Crystal	Space group	System	Method	Result	experimental value
C6H24Ba2N2NiO24	P-1, #2	-	r2SCAN+U+rVV10	per-atom electron population of the occupied Ba(5p) states 6.0; DOS-weighted average of E − E_VBM over occupied Ba 5p states -10.17 eV; per-atom electron population of the occupied Ni(3d) states 8.2; DOS-weighted average of E − E_VBM over occupied Ni 3d states -2.15 eV; per-atom electron population of the occupied C(2p) states 2.2; DOS-weighted average of E − E_VBM over occupied C 2p states -5.52 eV	-
NH4LuCl4	C2/c	-	r2SCAN+rVV10 shifted to the HSE06 gap	589 nm refractive index along an indicatrix axis inclined at 58° to a 1.69; index of refraction along b at a wavelength of 589 nm 1.72; n (λ = 589 nm, E at 25° to c) 1.72	-
Rb2US3	C2/m	-	r2SCAN+rVV10	bulk elastic modulus 38 GPa	-
IrLa6O12	R-3, #148	-	r2SCANh	magnetic moment per atom 0.16 Bohr magnetons per atom	-
Pt2CoZr6	Amm2, #38	-	r2SCAN	density of states at the Fermi level with spin-orbit coupling 0.86 per eV per atom; SOC-corrected cohesive energy 5.95 eV per atom	-
IrNi2Sc3	P4/mmm, #123	-	r2SCAN	spectral reflectance R(λ) at 450 nm 34 %; spectral reflectance R(λ) at 550 nm 36 %; spectral reflectance R(λ) at 633 nm 49 %; spectral reflectance R(λ) at 650 nm 52 %	-
Ga5Au2Ti4	P2/m, #10	-	r2SCAN	Drude plasma frequency 2.61 eV; root-mean-square Fermi velocity 3.18 ×10⁵ m/s; interconnect figure of merit ρλ 25.3 ×10⁻¹⁶ Ω m²; ωp,min 1.57 eV; maximum plasma frequency 3.77 eV; ρλ along the most favorable axis 12.9 ×10⁻¹⁶ Ω m²	-
InY2Ge2	P4/mbm, #127	-	r2SCAN	principal EFG component Vzz at the Ge site -11.2 ×10²¹ V/m²; asymmetry parameter of the electric field gradient at Ge 0.16; Ge quadrupolar coupling magnitude 53.3 MHz; position of the highest-frequency peak in the germanium NQR spectrum 8.86 MHz	-
HgLiAsO4	Cmcm, #63	(100) facet	r2SCAN	specific surface energy 0.45 J/m²	-
Ni6SnS2	I4mm	-	r2SCAN	per-atom electron population of the occupied S(3p) states 4.6; centroid of the occupied S 3p PDOS (EF = 0) -5.59 eV	-
HP3-silicon disulfide	-	+3.38% [110]/[001] shear strain	optB86b-vdW	strain energy Es 3.033 meV/atom; shearing stress (τ) 1.329 GPa	-
Be2Si2AsP3	C2	electrons	r2SCAN + SOC	absolute Seebeck coefficient S(T = 600 K) at doping level N = 1e+18 cm⁻³ -525 uV/K; absolute Seebeck coefficient S(T = 600 K) at doping level N = 1e+19 cm⁻³ -332 uV/K; absolute Seebeck coefficient S(T = 600 K) at doping level N = 1e+20 cm⁻³ -172 uV/K; absolute Seebeck coefficient S(T = 600 K) at doping level N = 1e+21 cm⁻³ -72 uV/K	-
thallium indium disulfide-III	P63/mmc, #194	-	r2SCAN+rVV10	bulk elastic modulus 57 GPa	-
YScGe2	Amm2	-	MACE-MPA-0 (machine-learned potential)	softest optical mode frequency at q = 0 (negative if unstable) 101.6 cm-1	-
WBa2O3F4	Cc, #9	CB electrons	r2SCAN + SOC	(S²σ/τ)_max at T = 300 K 16 ×10¹⁰ W/(m K² s); (S²σ/τ)_max at T = 600 K 24 ×10¹⁰ W/(m K² s); (S²σ/τ)_max at T = 900 K 31 ×10¹⁰ W/(m K² s)	-
VS	Pnma	-	HSE06	electronic DOS in a window of about ±0.4 eV centered on the Fermi energy 0.489 states/eV per atom	-
KAcTeSe	R3m	-	r2SCAN+rVV10	electron mass m* in the basal (ab) plane 0.50 m_e; electron effective mass along [001] 0.62 m_e	-
AlLiP2S6	C2/c, #15	T = 300 K	r2SCAN+rVV10	median speed of heat-carrying phonons along the highest-κ direction 2.8 km s⁻¹; τ_median of heat carriers along the axis of largest κ 8.3 ps	-
Cd3O2Cl2	P21/c, #14	CB electrons	HSE06 + SOC	absolute Seebeck coefficient S(T = 600 K) at doping level N = 1e+18 cm⁻³ -409 uV/K; absolute Seebeck coefficient S(T = 600 K) at doping level N = 1e+19 cm⁻³ -218 uV/K; absolute Seebeck coefficient S(T = 600 K) at doping level N = 1e+20 cm⁻³ -72 uV/K	-
MnSr2S3	Pnma, #62	-	r2SCAN	calculated direct band gap 2.20 eV	-
Ga3Np	Pm-3m, #221	-	r2SCAN	lowest plasmon frequency 14.48 eV; −ε1/ε2 at 633 nm 0.14; αs (opaque sample) 36 %; luminous transmittance of a 10 nm thick film 13 %; average interband ε₂ between 800 and 2500 nm 42	-
LiTaO3(10−10)/Pd(001) interface	-	-	r2SCAN+rVV10	interfacial distance 1.41 Å	-
AlBaGeF	P4/nmm, #129	-	r2SCAN	elastic modulus c11 105 GPa; elastic modulus c12 28.5 GPa; elastic modulus c13 35.9 GPa; elastic modulus c33 75.1 GPa; elastic modulus c44 32.8 GPa; elastic modulus c66 30.3 GPa	-
Y4S3O4	Amm2, #38	under an applied pressure of 4.5 GPa	vdW-DF-cx	harmonic mean of the directional hole effective masses 0.898 m_e	-
ZnBaGe	P63/mmc, #194	+2.4% biaxial strain parallel to (0001)	r2SCAN	cell length a 4.530 Å; unit-cell parameter c 9.615 Å; density ρ 5.351 g/cm^3; average nearest-neighbor distance ⟨dNN⟩ 2.928 Å; shortest Zn–neighbor distance in the first coordination shell 2.615 Å; first-shell Zn bond distance (max.) 2.615 Å	unstrained ZnBaGe (P63/mmc): a = 4.457, c = 9.655 Å (diffraction)
InAlSe3	Cm	-	r2SCAN+rVV10	magnetic moment per atom 0.00 Bohr magnetons per atom	-
CdSbS2Br	C2/m	-	r2SCAN+rVV10	energy above the ground-state hull 0.0 meV/atom; cohesive energy (E_coh) 3.00 eV per atom; density ρ 5.12 g/cm^3; SOC-corrected formation energy -0.643 eV per atom	-
TaNb2O6	P42/mnm	-	r2SCAN	principal EFG component Vzz at the Ta site -22.0 ×10²¹ V/m²; asymmetry parameter of the electric field gradient at Ta 0.61; Ta quadrupolar coupling magnitude 1683 MHz; position of the highest-frequency peak in the tantalum NQR spectrum 347 MHz; principal EFG component Vzz at the Nb site 9.27 ×10²¹ V/m²; asymmetry parameter of the electric field gradient at Nb 0.35	-
C17H12FNO	P-1, #2	-	r2SCAN+rVV10	elastic modulus c11 28.5 GPa; elastic modulus c12 11.8 GPa; elastic modulus c13 6.2 GPa; elastic modulus c22 15.0 GPa; elastic modulus c23 6.5 GPa; elastic modulus c33 28.2 GPa	-
KAuIn2SeS3	P3m1	-	r2SCAN+rVV10	bulk elastic modulus 56 GPa	-
Fe3Sc2Si	P63/mmc, #194	(10-12) facet	PBEsol	specific surface energy 2.24 J/m²	-
CaPb2Te3	Immm	-1% uniaxial strain along [010]	PET-OMat-S (machine-learned potential)	strain energy Es 1.040 meV/atom; σ (uniaxial, tension positive) -0.987 GPa	-